DFT results

According to r²SCAN, terbium zirconium sulfide (TbZrS2) in R-3m has an average volume per atom of 19 Å3/atom. At the r²SCAN level, strontium titanium tin oxide (Sr2TiSnO6) in I4/m shows an average volume per atom of 13 Å3/atom. According to GGA-PBEsol, intermetallic SrCu in P63/mmc has an average volume per atom of 30 Å3/atom. Experimentally, unstrained Bi2O3 (P21/c) has a volume of 16.47 Å³/atom (diffraction). At the CHGNet 0.3.0+D3(BJ) (machine-learned potential) level, alpha-Bi2O3 in P21/c (+1.5% biaxial strain in the (010) plane) (remark: doubtful: it relaxed to a cell whose proportions differ from the given one's by over 8%) shows an average volume per atom of 16 Å3/atom. At the r2SCAN+rVV10 level, IrTeBr in F-43m shows an average volume per atom of 27 Å3/atom. According to r²SCAN, sodium copper sulfide (Na2Cu7S8) in R-3m has an average volume per atom of 17 Å3/atom. At the GGA-PBE level, nickel palladium antimonide (NiPdSb) in P4/nmm shows an average volume per atom of 17 Å3/atom. According to GGA-PBEsol, Sr2AsBr in R-3m has an average volume per atom of 32 Å3/atom. According to GGA-PBE, ordered AlSb0.75P0.25 in P-43m has an average volume per atom of 28 Å3/atom. According to r2SCAN+rVV10, CaInSe2 in P4/nmm has an average volume per atom of 25 Å3/atom. According to GGA-PBE, CuIrTe3 in R3m has an average volume per atom of 25 Å3/atom. Experimentally, AgAsS2 (R-3) has a volume of 21.44 Å³/atom (diffraction). At the r²SCAN level, AgAsS2 in Cc shows an average volume per atom of 21 Å3/atom.